First-principles data

formula, symmetry, system, method, remark, energy of formation [eV per atom], expt.
SrGaSn3, I4mm, -, HSE06 hybrid DFT, doubtful: it includes the strain energy of another functional's geometry, -0.25, -
Cs3KAg2Sb2, Pm, -, r2SCAN meta-GGA, -, -0.50, -
L12 zirconium trialuminide, -, -, HSE06 hybrid DFT, -, -0.52, "ZrAl3 (I4/mmm): formation enthalpy -206 kJ/mol (at 298 K, by solution calorimetry)"
Cs3NdPm2Te6, C2/m, -, r2SCAN+rVV10, -, -1.69, -
NiHf2O6, P2/c, -, r2SCAN+U, -, -2.72, -
Mg6HgO7, Immm, -, r2SCAN meta-GGA, -, -2.55, -
NbNi14Al, P4/mmm, -, r2SCAN meta-GGA, -, -0.14, -
HgSnSe, Cmcm, -, r2SCAN+rVV10, -, -0.25, -
MgZnC3, P2/c, 2 + 2 superlattice, HSE06 hybrid DFT, -, 0.38, -
wolframite-type magnesium wolframate, P2/c, -, BEEF-vdW, -, -2.46, formation enthalpy -345.2 kcal/mol (298 K)
Pd8Se, I4/mmm, -, r2SCAN meta-GGA, -, -0.02, -
Fr2SnBi2, Ibam, -, r2SCAN+rVV10, -, -0.40, -
Zn2Cd2SSeTe2, Fmm2, -, r2SCAN meta-GGA, -, -0.66, -
BiGa2AlN4, Ama2, -, MACE-MPA-0 (machine-learned potential), -, -0.34, -
CaScCuSe3, P2_1/m, -, r2SCAN meta-GGA, -, -1.65, -
Y3Ga5, Pnma, -, r2SCAN meta-GGA, -, -0.74, -